First-principles data

Calculations on VFe6Si5 (Immm) with r²SCAN yield a modulus of rigidity of 153 GPa, a Young modulus of 380 GPa, a Poisson's ratio (μ) of 0.24, a mass per unit volume of 6.97 g cm⁻³, a bulk modulus of elasticity of 246 GPa and a universal anisotropic index of 0.02.
With r²SCAN, we obtain for perovskite potassium magnesium fluoride (Pm-3m) a modulus of rigidity of 51.5 GPa, a Young modulus of 127 GPa, a Poisson's ratio (μ) of 0.23, a mass per unit volume of 3.17 g cm⁻³, a bulk modulus of elasticity of 78.1 GPa and a universal anisotropic index of 0.01. When it is measured, the shear modulus is 48.86 GPa (perovskite, single crystal, 298 K, Hill average of single-crystal constants, ultrasonic pulse), the Poisson's ratio is 0.233 (perovskite, single crystal, 293 K, Hill average of single-crystal constants, ultrasonic pulse), the density is 3.2 g/cm³ and the bulk modulus is 75.6 GPa (298 K, ultrasonic pulse superposition).